Computed values

MoW5Ta6 (space group Immm, #71), neutral vacant tantalum site (VTa) (next to 2 Mo and 6 W), relative to the pure elements, supercell of 24 atoms / DFT (PBEsol) / formation energy: 5.10 eV
ordered Ba0.5Sr0.5As3 (space group Cm, #8), conduction electrons / HSE06+SOC / Seebeck coefficient at 900 K and a carrier concentration of 1e+18 cm⁻³: -7 uV/K / Seebeck coefficient at 900 K and a carrier concentration of 1e+19 cm⁻³: -23 uV/K / Seebeck coefficient at 900 K and a carrier concentration of 1e+20 cm⁻³: -126 uV/K / Seebeck coefficient at 900 K and a carrier concentration of 1e+21 cm⁻³: -89 uV/K
Pt8CoW2 (space group C2/m, #12) / r2SCAN meta-GGA / W-5d N(EF) per eV per W atom: 1.02 / Co-3d N(EF) per eV per Co atom: 0.58 / Pt-5d N(EF) per eV per Pt atom: 0.58
RuCoBi2O8 (space group Cmmm, #65), T = 300 K / r2SCAN+U / median phonon MFP for thermal transport: 45 nm / median phonon group velocity (heat-carrying modes): 2.9 km s⁻¹ / κ-weighted median phonon relaxation time: 14 ps
Nd2Sn2O7 (space group Fd-3m) / r2SCAN meta-GGA / bulk modulus B: 181 GPa [measured: bulk modulus 199.2 GPa (powder, ultrasonic resonance)]
Mo3B2 (space group P4/mbm, #127) / r2SCAN+DMFT at 600 K with a fixed double counting / DMFT magnetic-ion character of the band-edge states (lesser of the two edge values, 0 if there is no gap or a broad band defines it): 0.00 %
MgBa4 (space group I4/m, #87) / r2SCAN meta-GGA / mass per unit volume: 3.388 g/cm^3 / nearest-neighbor distance averaged over all atoms: 3.742 Å / a: 11.24 Å / unit cell dimension c: 4.450 Å / average distance from the Mg site to its 8 nearest neighbors: 3.742 Å
CaH2S2 (space group P-3m1, #164), lattice fixed to that of SrH2S2 / HSE06+BSE / Eb (lowest direct exciton): 0.958 eV / excitation energy of the lowest-lying bright excitonic state: 4.032 eV / n(589 nm) with excitonic effects: 1.997